Calculated properties

AgBS<sub>2</sub> in I-42d, #122 / HSE06 hybrid DFT / computed electronic band gap 3.0 eV
Rb2Li2HfTe4 in C222 / r2SCAN+rVV10 / computed electronic band gap 2.1 eV
Mo<sub>2</sub>(PO<sub>4</sub>)<sub>3</sub> in P1, #1 / HSE06 hybrid DFT / computed electronic band gap 1.2 eV
Sr<sub>2</sub>Sb in P4/nmm, #129 / HSE06 hybrid DFT / computed electronic band gap 0.4 eV
(100)-oriented MgCd<sub>2</sub>Hg<sub>2</sub>S<sub>5</sub> surface in Imm2, #44, 8.2 Å thick film / BEEF-vdW / computed electronic band gap 1.3 eV
chalcopyrite magnesium silicon arsenide / GLLB-SC / computed electronic band gap 2.2 eV [observed: band gap = 1.83 eV]
HfTi3Si2C6 in P3m1 / HSE06 hybrid DFT / computed electronic band gap 1.4 eV
ZrTiN<sub>2</sub> in P4/mmm, #123 / DFT (PBEsol) / computed electronic band gap 0.0 eV
In<sub>2</sub>Ga<sub>4</sub>P<sub>3</sub>Sb<sub>3</sub> in P3m1, #156, lattice fixed to that of In<sub>2</sub>Ga<sub>4</sub>As<sub>3</sub>Sb<sub>3</sub> / r2SCAN+SOC (remark: doubtful: so small a gap may close between the k-points) / computed electronic band gap 0.0 eV
strontium hafnium sulfide in P2<sub>1</sub>/m, #11 / r2SCAN meta-GGA / computed electronic band gap 1.3 eV
SrMn2Sb2 in P-3m1, +2% biaxial strain in the (0001) plane / HISS (remark: not the ground state; doubtful: it relaxed to a cell whose proportions differ from the given one's by over 8%) / computed electronic band gap 0.5 eV
KTcF<sub>6</sub> in P312, #149 / r2SCAN meta-GGA / computed electronic band gap 0.3 eV